Computed values

Measurements on Co2FeSn (Fm-3m) find a saturation moment per atom of 1.295 μB (film, 5 K, magnetometry). hybrid DFT (HSE06) gives Heusler Co2FeSn [Fm-3m] a net magnetization of 1.50 Bohr magnetons per atom. Experimentally, unstrained MnGe (B20, P213) has a saturation moment per atom of 0.95 μB (in a saturating field, 5 K, approximate; field-induced technical saturation above about 13 T, helimagnet, magnetization curves). DFT (PBEsol) predicts that B20-type manganese monogermanide (ε_biax = +2% in the (111) plane, all other strains zero) has a net magnetization of 0.98 Bohr magnetons per atom. DFT (r2SCAN) gives FeMnSc [Imma] a net magnetization of 0.00 Bohr magnetons per atom. DFT (r2SCAN) gives Pt₄Ni₃Ti₂ [C2/m] a net magnetization of 0.14 Bohr magnetons per atom. DFT (r2SCAN) gives TiMnPtGa [F-43m] a net magnetization of 0.00 Bohr magnetons per atom. r²SCAN+rVV10 predicts that InCd₂AgS₄ [I4̄2m] has a net magnetization of 0.00 Bohr magnetons per atom. r²SCAN+rVV10 predicts that GeTeSe [P2₁/m] has a net magnetization of 0.00 Bohr magnetons per atom. DFT (r2SCAN) gives Sn₂CaBaO₆ [P4/mmm] a net magnetization of 0.00 Bohr magnetons per atom. DFT (r2SCAN) gives GaMnTaC [P3̄m1] a net magnetization of 0.60 Bohr magnetons per atom. r²SCANh predicts that TiPtO₄ [Cmmm] has a net magnetization of 0.00 Bohr magnetons per atom. DFT (r2SCAN) gives Pd₆NiMo₂ [Fmmm] a net magnetization of 0.13 Bohr magnetons per atom. DFT (r2SCAN) predicts that ZnCu₂Ti [P4/mmm] has a net magnetization of 0.24 Bohr magnetons per atom. DFT (r2SCAN) gives Mo₃Si₄ [I4/mmm] a net magnetization of 0.00 Bohr magnetons per atom. r²SCAN+U+rVV10 gives Cs2NaCu2Cl6 [C2/m] a net magnetization of 0.09 Bohr magnetons per atom. DFT (r2SCAN) predicts that Sr3Cu2Ga4 [C2/m] has a net magnetization of 0.00 Bohr magnetons per atom. r²SCAN+rVV10 predicts that ZnAcI [P3̄m1] has a net magnetization of 0.00 Bohr magnetons per atom.